NaYbNiH4 (I4mm) | r²SCAN (remark: the magnetic order is undecided) | largest atomic magnetic moment: 0.27 Bohr magnetons | magnetization: 0.00 T | magnitude of the spin polarisation of the Fermi-level density of states: 0.0 % | magnetic energy difference ΔE = E_other − EFM (lowest-energy other order): -3 meV per magnetic atom
LiPtAl2 (Fm-3m), on the lattice of LiPtGa2 | PBEsol | average nearest-neighbor distance ⟨dNN⟩: 2.636 Å | average distance from the Al site to its 8 nearest neighbors: 2.636 Å
D022-TiGa₃ | PBEsol | elastic constant C13: 52.85 GPa | elastic constant C33: 213.3 GPa | elastic constant C44: 80.98 GPa | polycrystalline Poisson's ratio ν (Hill average): 0.205 | vL (polycrystal): 5.662 km/s | isotropic aggregate VS: 3.447 km/s
CaMg₂Sb₂ (calcium magnesium antimonide) (P-3m1), biaxially strained by +1% in the (0001) plane | HSE06 | calculated band gap Eg: 1.19 eV
Be(CN)2 (P42nm) | HSE06 | calculated band gap Eg: 7.48 eV
GaAlP₂ (gallium aluminum phosphide) (P3m1) | rSCAN | ΔHf: -0.64 eV/atom
half-Heusler LiZnN, gap: HSE06, wavelength: 589, thickness: 500 | an independent-particle absorption spectrum (r2SCAN+rVV10, shifted to HSE06's gap) | calculated absorption onset offset E_onset − Eg: 0.01 eV | index of refraction at 589 nm: 2.66 | Δn at 589 nm: 0.000
ZnSiN₂ (R3m), biaxially strained by -3% in the (0001) plane | PBEsol | K0: 220 GPa
Ta₄O₇Cl₅ (Cmmm) | r²SCAN | density ρ: 3.40 g/cm^3 | energy relative to the most stable decomposition products: 30 meV per atom | cohesive energy Ec: 6.13 eV/atom
Cs2Ag2F13 (C2) | r²SCAN | density ρ: 3.88 g/cm^3 | energy relative to the most stable decomposition products: 44 meV per atom | cohesive energy Ec: 2.49 eV/atom
Tb3CuSnSe7 (P63) | r2SCAN, of the electrons alone, at long wavelengths | refractive index (RI): 2.908 | birefringence: 0.006
SrMg₂As₂ (strontium magnesium arsenide) (P-3m1), temperature: 300, grain: 50 | Boltzmann equation in r2SCAN | directionally averaged lattice thermal conductivity κL at 300 K from the r2SCAN phonon BTE: 8.21 W/(m·K) | minimum over directions of the lattice thermal conductivity κl at 300 K from r2SCAN Boltzmann transport: 7.90 W/(m·K) | ratio of κL in the most conductive direction to that in the least conductive at 300 K (Boltzmann transport, r²SCAN): 1.06 | mean relative phonon linewidth at 300 K (BTE, r2SCAN): 0.9 % | off-diagonal fraction κOD/κL at 300 K (BTE, r2SCAN): 1 % | lattice thermal conductivity κL at 300 K with 50 nm grains (r2SCAN): 4.4 W/(m·K)
HfTa₂B₆ (hafnium tantalum boride) (P6/mmm) | PBE | ΔHf: -0.78 eV/atom
LaTaSiO6 (C2221) | PBE | density ρ: 5.72 g/cm^3 | energy relative to the most stable decomposition products: 42 meV per atom | cohesive energy Ec: 7.01 eV/atom
Mg₃S₂ (magnesium sulfide) (R32) | SevenNet-l3i5 (machine-learned potential) | cell volume per atom: 21.8 Å³ per atom
U3Ir4Ge4 (Cm) | r²SCAN | density ρ: 14.24 g/cm^3 | energy relative to the most stable decomposition products: 100 meV per atom | cohesive energy Ec: 6.10 eV/atom | DOS(EF): 0.67 per eV per atom
rock-salt CaS, ε_[001] = +2.4%, uniaxial | PBE+D3(BJ) | cell volume per atom: 22.7 Å³ per atom; vs expt.: unstrained CaS (Fm-3m): volume 23.03 Å³/atom (diffraction)
HfTe₂ (hafnium telluride) (P-3m1) | PBE+D3(BJ) | density ρ: 8.405 g/cm^3 | average nearest-neighbor distance ⟨dNN⟩: 2.870 Å | unit-cell edge length a: 3.884 Å | lattice constant c: 6.560 Å | average distance from the Hf site to its 6 nearest neighbors: 2.870 Å; vs expt.: a = 3.951, c = 6.659 Å (CdI2 type)
CsSn₂BS₆ (P1) | r²SCAN | calculated band gap Eg: 2.31 eV
SbAsO4 (P21/m) | r²SCAN | mh* along the heaviest direction: 6.73 m_0 | energy separation to the next band at the valence band maximum: 0.00 eV | minimum interband spacing to the next-higher band over near-edge electron states: 0.00 eV | smallest energy separation to the next band among states near the valence band maximum: 0.00 eV
Te₁₁Cl₂ (C2) | HSE06 | calculated minimum direct energy gap: 1.19 eV
rock-salt CaO (Fm-3m), +2.4% biaxial strain in the (001) plane | PBE | effective mass of electrons: 0.60 m_0; vs expt.: unstrained CaO (phase not stated): electron mass 0.68 m_e (700 to 800 K, polaron, Hall mobility)
SrTh₂N₂F₄ (I4/mmm) | r2SCAN, of the electrons alone | birefringence: 0.321 | refractive index (RI): 1.978
Rb₂PtC₂ (rubidium platinum carbide) (P-3m1), lattice parameters set to Cs₂PtC₂ values | PET-OMAD-S (machine-learned potential) | lowest optical-branch frequency at the BZ center (negative for an imaginary mode): 26.14 1/cm